{"compound": "hexagonal SrIrGe", "space_group": "P-6m2", "method": "r2SCAN meta-GGA", "theoretical band gap [eV]": 0.00}
{"compound": "tetragonal BaCuPO4", "space_group": "I-4", "method": "r2SCAN0", "theoretical band gap [eV]": 4.13}
{"compound": "monoclinic Ba3InAl2O8", "space_group": "C2/m", "method": "HSE06 hybrid DFT", "theoretical band gap [eV]": 2.31}
{"compound": "monoclinic Tm2S3", "space_group": "P21/m", "method": "HSE06 hybrid DFT", "remark": "4f levels left out", "theoretical band gap [eV]": 1.98, "lab value": "Tm2S3 (cubic): band gap 2.43 eV"}
{"compound": "AgSbSe", "space_group": "Pnma", "system": "+0.8% uniaxial strain along [001]", "method": "HSE06 hybrid DFT", "theoretical band gap [eV]": 0.68}
{"compound": "tetragonal Ba3Hf2O7", "space_group": "I4/mmm", "system": "+1.5% (100) biaxial strain, out-of-plane dimension fixed", "method": "DFT (PBEsol)", "theoretical band gap [eV]": 3.54}
{"compound": "alpha-KTe", "system": "0.5 GPa", "method": "HSE12", "remark": "doubtful: differences from other cells or methods may come from unequal k-meshes, smearings or other settings", "theoretical band gap [eV]": 1.12}
{"compound": "tetragonal MgCuSi2P4", "space_group": "I-4", "method": "r2SCAN meta-GGA", "theoretical band gap [eV]": 0.00}
{"compound": "monoclinic MnTa2Te4", "space_group": "C2/m", "method": "HSE06 hybrid DFT", "theoretical band gap [eV]": 0.00}
{"compound": "rhombohedral Y2CrN", "space_group": "R-3m", "system": "+3% (0001) biaxial strain", "method": "HSE12s", "theoretical band gap [eV]": 0.00}
{"compound": "trigonal Ag2Pt", "space_group": "P-3m1", "method": "HSE06 hybrid DFT", "theoretical band gap [eV]": 0.00}
{"compound": "tetragonal ScMgNb", "space_group": "P4/nmm", "method": "r2SCAN meta-GGA", "theoretical band gap [eV]": 0.00}
{"compound": "monoclinic FrInCu2S2", "space_group": "C2/m", "method": "BEEF-vdW", "theoretical band gap [eV]": 0.95}
{"compound": "cubic Rb2LiBiCl6", "space_group": "Fm-3m", "method": "evGW0@r2SCAN", "theoretical band gap [eV]": 6.01}
{"compound": "monoclinic GaNbO4", "space_group": "C2/m", "system": "+4.5% (010) biaxial strain", "method": "DFT (PBEsol)", "theoretical band gap [eV]": 3.73}
{"compound": "stibiocolumbite (NbSbO4)", "method": "HSE06+D3", "theoretical band gap [eV]": 3.71, "lab value": "band gap 3.1 eV (powder, diffuse reflectance)"}